DFT results

GaLiSTe in No. 9 by r²SCAN → lowest zone-center optical phonon frequency (negative if imaginary) 68.71 cm^-1, mean high-frequency relative permittivity 5.806, static refractive index n(0) averaged over directions 2.410
MnC2N2S2 in No. 12, parallel magnetic moments by r2SCAN+D3(BJ) → magnetic moment 0.71 μB/atom
LaBaS2F in No. 129 by r2SCAN+rVV10 → S 3p electron count per atom (filled states) 4.8, S 3p-band center vs. VBM (occupied states) -1.38 eV, F 2p electron count per atom (filled states) 5.8, F 2p-band center vs. VBM (occupied states) -3.23 eV
InGaZnO4 in P2/m, N on O's site next to Sn on Ga's site, an ordered alloy by HSE (remark: the host may rearrange around N_O–Sn_Ga(+3)) → transition level ε(+3/+1) measured from the VBM 0.47 eV, transition level ε(+3/+1) measured down from the CBM 2.51 eV
Rb4Hg2O in C2/m by r²SCAN → DOS at EF 0.27 per eV per atom
InCuLa in No. 189, (10-10) facet, 12.9-Å-thick slab by r2SCAN+SOC → average DOS within approximately ±0.2 eV of the Fermi level 0.740 states/eV per atom
chalcopyrite MgSiAs2 in I-42d by r²SCAN → density ρ 3.59 g/cm³, formation energy ΔEcp relative to the most competing phases -21 meV/atom
C14H18Br2N2S2 in P-1 by r2SCAN+rVV10 → convex hull distance ΔE_hull 215 meV/atom, cohesion energy 4.50 eV per atom, density ρ 1.84 g/cm³
Er2Ti2O5S2 in I4/mmm by r2SCAN shifted to the HSE06 gap → ordinary refractive index at 589 nm 2.49, n (E ∥ c, λ = 589 nm) 2.56
UCoS3 in No. 62 by r²SCAN → ωp 0.77 eV, √⟨v_F²⟩ 1.21 ×10⁵ m/s, figure of merit ρ0λ 110 ×10⁻¹⁶ Ω m², lowest free-carrier plasma energy 0.65 eV, plasma frequency along the direction where it is highest 0.85 eV, product of bulk resistivity and mean free path (ρ0λ) along the optimal axis 92.5 ×10⁻¹⁶ Ω m²
3R-MoSe2 in R3m by r2SCAN+D3(BJ) → lowest zone-center optical phonon frequency (negative if imaginary) 170.8 cm^-1, directionally averaged lattice thermal conductivity κL at 300 K 34.05 W m-1 K-1, lattice contribution to the thermal conductivity normal to the c axis at 300 K 49.35 W m-1 K-1, lattice thermal conductivity in the c direction at 300 K 3.455 W m-1 K-1, mean phonon thermal conductivity κph at 300 K, excluding phonon-isotope scattering 37.25 W m-1 K-1 [expt.: MoSe2 (P63/mmc): thermal conductivity = 2.5 W/(m K) (along c, 295 K, time-domain thermoreflectance), thermal conductivity = 35 W/(m K) (in the basal plane, 295 K, time-domain thermoreflectance)]
rhombohedral samarium by r²SCAN → shear modulus G 22 GPa, E 55 GPa [expt.: shear modulus = 19.5 GPa (trigonal), Young's modulus = 50 GPa (rhombohedral)]